Sr2InSn3 (Cm)
functional: DFT-r2SCAN
interband ε2 (0.5 eV): 44
interband ε2 (0.75 eV): 34
interband ε2 (1 eV): 27
interband ε2 (1.25 eV): 28
interband ε2 (1.5 eV): 31
interband ε2 (2 eV): 21

PdGe/AlGaAs2(001) Schottky junction
functional: DFT-r2SCAN
interface energy: 0.90 J/m²

CdSc4C2S (P-6m2)
functional: DFT (LDA)
theoretical band gap: 0.00 eV

InSnF3 (Cmcm)
functional: r2SCAN+rVV10
theoretical least direct gap: 1.99 eV
theoretical band gap with spin-orbit coupling: 1.80 eV

Ca5Mo2N7 (P-1), conduction-band electrons
functional: r2SCAN + SOC
highest power factor over relaxation time (300 K): 6.8 ×10¹⁰ W/(m K² s)
highest power factor over relaxation time (600 K): 11 ×10¹⁰ W/(m K² s)

Mo2VO6 (P42/mnm)
functional: r2SCAN+rVV10
density of states within about 0.4 eV of the Fermi level: 0.401 states/eV per atom
spin polarisation near the Fermi level: 27.11 %
largest spin moment on one atom: 1.202 μB

Sb3AsSe6 (P21/m), (10-2) face, outermost layer Se, subsurface Se and SbAsSe3, from the bulk band edges
functional: r2SCAN+rVV10
surface ionization energy: 4.91 eV

TiAgAl2 (P4/mmm)
functional: DFT-r2SCAN
mean Bader basin volume (Ti): 11.8 Å³
mean Bader basin volume (Ag): 22.4 Å³
mean Bader basin volume (Al): 14.8 Å³

MoTe2 (P-6m2), freestanding sheet, 3-layer slab
functional: DFT (LDA)
theoretical smallest direct gap: 1.118 eV
measured: MoTe2 (P63/mmc): smallest direct gap = 1.06 eV (roughly, as the A exciton's energy, at an unstated temperature, by spectroscopic ellipsometry, on exfoliated multilayer flakes)

AgFeS2 (I-4)
functional: DFT-r2SCAN
magnetic moment: 0.00 μB per atom

Mg2Ni3Sb (R-3m)
functional: DFT-r2SCAN
unscreened plasma energy of free electrons: 4.67 eV
least unscreened plasma energy over polarisations: 3.36 eV
lowest plasmon: 16.24 eV
plasmonic quality −ε1/ε2 at 633 nm: 0.48
sunlight absorbed by an opaque piece: 39 %
daylight through a 10 nm film: 34 %

Be3(AsO4)2·2H2O (C2/c)
functional: DFT-r2SCAN
mean Bader basin volume (Be): 1.4 Å³
mean Bader basin volume (H): 2.0 Å³
mean Bader basin volume (As): 7.4 Å³
mean Bader basin volume (O): 16.1 Å³

Rb3PaGe2Se6 (C2/m)
functional: r2SCAN+rVV10
electrons per atom (filled shells, Rb 4p): 6.0
band centre from the valence band top (filled shells, Rb 4p): -11.12 eV
electrons per atom (filled shells, Pa 6d): 2.8
electrons per atom (filled shells, Pa 5f): 1.6
band centre from the valence band top (filled shells, Pa 5f): -1.21 eV
electrons per atom (filled shells, Ge 4s): 1.9

MgHf2Zr3 (P4/mmm)
functional: DFT-r2SCAN
interband ε2 (3 eV): 13
interband ε2 (5 eV): 7.6

Sc2Ni3 (Cmce)
functional: DFT (LDA)
density of states within about 0.2 eV of the Fermi level: 0.749 states/eV per atom

CaRh3Sn2 (P6mm)
functional: DFT-r2SCAN
interband ε2 (3 eV): 6.7
interband ε2 (5 eV): 7.6

Cd3SnO (Pm-3m), at the lattice parameters of Ca3SnO
functional: DFT-r2SCAN
density of states within about 0.2 eV of the Fermi level: 0.400 states/eV per atom
elastic constant C11: 39.66 GPa
elastic constant C12: 44.02 GPa
elastic constant C44: -8.47 GPa

SrCu2Ga3 (Cmcm)
functional: DFT-r2SCAN
shear modulus: 49.6 GPa
Young's modulus: 123 GPa
Poisson ratio: 0.24
density: 6.57 g/cm³
hydrostatic bulk modulus: 78.3 GPa
universal anisotropy index: 0.17

CoPd4Au (Pmmm)
functional: DFT-r2SCAN
magnetisation: 0.40 T
spin polarisation at Fermi level: -57 %

BeZnSn2As4 (I-42m), 119Sn Mössbauer parameters
functional: DFT-r2SCAN
isomer shift against CaSnO3 or SnO2 (Sn): 1.80 mm/s
quadrupole splitting (Sn): 0.16 mm/s
field gradient Vzz (Sn): -1.92 ×10²¹ V/m²
field gradient's asymmetry (Sn): 0.00

SrCaSi (Pnma)
functional: DFT-r2SCAN
volume: 30.2 Å³ per atom
measured: volume = 30.63 Å³/atom (diffraction)

CuSeO3 (Pnma)
functional: r2SCAN+U
largest atomic moment: 0.70 μB
magnetisation: 0.00 T
lead of parallel spins over the best other order: -15 meV per magnetic atom
measured: CuSeO3 (monoclinic, P21/c): ordered moment = 0.46 μB (for Cu, 1.5 K, neutron diffraction)

CsV2O5 (P21/c)
functional: r2SCAN+U
field gradient Vzz (Cs): -5.32 ×10²¹ V/m²
field gradient's asymmetry (Cs): 0.61
quadrupole coupling size (Cs): 0.441 MHz
highest NQR line (Cs): 0.091 MHz

HfMo2 (I4/mmm)
functional: DFT-r2SCAN
interband ε2 (0.5 eV): 44
interband ε2 (0.75 eV): 38
interband ε2 (1 eV): 28
interband ε2 (1.25 eV): 24
interband ε2 (1.5 eV): 21
interband ε2 (2 eV): 33

LaY2Rh2 (Cmcm)
functional: DFT-r2SCAN
theoretical band gap: 0.00 eV

monoclinic LaVO4(001) on top of orthorhombic CaH2(100)
functional: r2SCAN+rVV10 with HSE06 band edges
valence offset (film less substrate): -2.58 eV
conduction offset (film less substrate): -1.59 eV

TiPt4Al3 (P4/mmm)
functional: DFT-HSE06
lowest optical phonon at the zone centre (negative if imaginary): -53.71 cm⁻¹

CaCu4ZnGa2 (R-3m)
functional: DFT-r2SCAN
reflectance (450 nm): 48 %
reflectance (550 nm): 76 %
reflectance (633 nm): 82 %
reflectance (650 nm): 82 %

LaRhPd2Ga4 (R-3m)
functional: DFT-r2SCAN
permittivity at 633 nm (ε1): -1.4
permittivity at 633 nm (ε2): 14

Li7CoN4 (P42/nmc)
functional: DFT-HSE06
theoretical band gap: 1.75 eV

Mg6Pt5Zn (P2/m)
functional: DFT-r2SCAN
states at Fermi level with spin-orbit coupling: 0.27 per eV per atom
cohesive energy with spin-orbit coupling: 3.88 eV/atom

Fr2CoSe2 (Ibam)
functional: r2SCAN+rVV10
energy above hull: 0.0 meV/atom
density: 6.16 g/cm³
formation energy with spin-orbit coupling: -0.962 eV/atom